tetragonal zinc iron gallium selenide ZnFeGaSe4 [I-4, #82] by DFT (r2SCAN) → E_form -0.59 eV/atom
rhombohedral lead indium telluride Pb2In2Te3 [R-3m, #166] by r²SCAN+rVV10 → E_form -0.39 eV/atom
rock-salt MgSe [Fm-3m] by PBE+D3 → E_form -1.29 eV/atom [measured: formation enthalpy = -272 kJ/mol (NaCl type (B1), 298 K)]
orthorhombic barium iron oxide BaFe3O6 [Cmcm, #63] by r²SCAN+rVV10 → E_form -1.89 eV/atom
tetragonal scandium hafnium selenide Sc2HfSe4 [I4/mmm, #139] by DFT (PBEsol) → E_form -1.54 eV/atom
tetragonal cesium scandium sulfide CsScS2 [I-42d, #122] by hybrid DFT (HSE06) → E_form -1.79 eV/atom
monoclinic neptunium palladium germanide NpPd2Ge2 [P21/m, #11] by DFT (r2SCAN) → E_form -0.70 eV/atom
trigonal silver mercury platinum selenide AgHg2Pt3Se6 [P-3m1, #164] by DFT (r2SCAN) → E_form -0.34 eV/atom
orthorhombic AlOF [Pnma, #62] by DFT (r2SCAN) → E_form -3.48 eV/atom
YCuSe2 [C2/m] by DFT (r2SCAN) → E_form -1.43 eV/atom
orthorhombic SrNi5Ga3 intermetallic [Cmcm, #63] by DFT (r2SCAN) → E_form -0.32 eV/atom
RbLiZrF6 [F-43m] by DFT (PBE) → E_form -3.38 eV/atom
tetragonal ZnGa2SiP4 [I-42m, #121] by r²SCAN+rVV10 → E_form -0.45 eV/atom
ScNbO4 [P21] by DFT (PBEsol) → E_form -3.14 eV/atom
SrSnS2 [P21/c] by r²SCAN+rVV10 → E_form -1.51 eV/atom
BeSiAsP [Pmm2] by LAK → E_form -0.33 eV/atom
trigonal Ba2NiTeO6 [P-3m1, #164] by r²SCAN+U → E_form -2.12 eV/atom
tetragonal Ca3MgPb2 intermetallic [I-42d, #122] by DFT (r2SCAN) → E_form -0.57 eV/atom
hexagonal thorium tantalum oxide Th2Ta6O19 [P63/mcm, #193] by DFT (r2SCAN) → E_form -3.32 eV/atom
B20 RhGe [P213] by DFT (r2SCAN) → E_form -0.49 eV/atom [measured: RhGe (Pnma): formation enthalpy = -110 kJ/mol (by direct synthesis calorimetry)]
PbSnI4 [Pmm2] by r²SCAN+rVV10 → E_form -0.59 eV/atom
rhombohedral PdZnAl4 intermetallic [R-3m, #166] by PET-MAD-S 1.6 (machine-learned potential) → E_form -0.35 eV/atom
orthorhombic LiPdIn4 intermetallic [Pmma, #51] by DFT (r2SCAN) → E_form -0.34 eV/atom
rhombohedral ordered Cs0.5K0.5GeI3 [R3, #146] by r²SCAN+rVV10 → E_form -0.87 eV/atom
tetragonal CeRuBN [P4/nmm, #129] by DFT (r2SCAN) → E_form -1.06 eV/atom
wurtzite GeSi [P63mc] by r²SCAN+rVV10 → E_form 0.03 eV/atom
tetragonal Be6Si3N8 [P-4m2, #115] by DFT (PBE) → E_form -1.11 eV/atom
hexagonal copper tantalum tungsten sulfide CuTa2WS6 [P6322, #182] by DFT (PBE) → E_form -0.88 eV/atom
C15 CeOs2 by DFT (r2SCAN) → E_form -0.23 eV/atom
Y2Se2S [Immm] by r²SCAN+rVV10 → E_form -2.24 eV/atom
tetragonal Cs2LiYBi2 intermetallic [P42/nmc, #137] by r²SCAN+rVV10 → E_form -0.80 eV/atom
trigonal La2Se2S [P-3m1, #164] by DFT (PBEsol) (remark: doubtful: it relaxed to a cell whose proportions differ from the given one's by over 8%) → E_form -1.96 eV/atom